HSE06+D3(BJ) gives MoVS2Se2 [Cm] a theoretical band gap of 0.0 eV.
Experiment gives GaMo2C (P63/mmc) a band gap of 0 eV (a metal, no gap). HSE06 hybrid DFT gives GaMo2C [R3m] a theoretical band gap of 0.0 eV.
HSE06 hybrid DFT predicts that C10H10AgBF4N4S [P21212] has a theoretical band gap of 4.0 eV.
HSE06 hybrid DFT predicts that C14H14F3NO3 [P-1] has a theoretical band gap of 2.8 eV.
In experiments on unstrained Se (hexagonal, P3121), the band gap is 1.74 eV (300 K, direct). LC-ωPBE gives elemental selenium [C2/c] (-0.5% (001) biaxial strain) a theoretical band gap of 6.7 eV.
r2SCAN meta-GGA gives CaCu5-type Co5Y a theoretical band gap of 0.0 eV.
r2SCAN+rVV10 gives CeRb3P2S8 [P21] a theoretical band gap of 0.9 eV.
B1WC gives SnSeO [P31] a theoretical band gap of 2.0 eV.
In the lab, Ta (Im-3m) shows a band gap of 0 eV (a metal, no gap). HSE06 hybrid DFT gives Ta [Cccm] a theoretical band gap of 0.0 eV.
HSE06 hybrid DFT predicts that Sr2BaTe3 [P-3m1] has a theoretical band gap of 2.3 eV.
DFT (PBEsol) predicts that InYSTe [R3m] has a theoretical band gap of 0.5 eV.
TPSS predicts that LiIrS2 [P-3m1] has a theoretical band gap of 1.3 eV.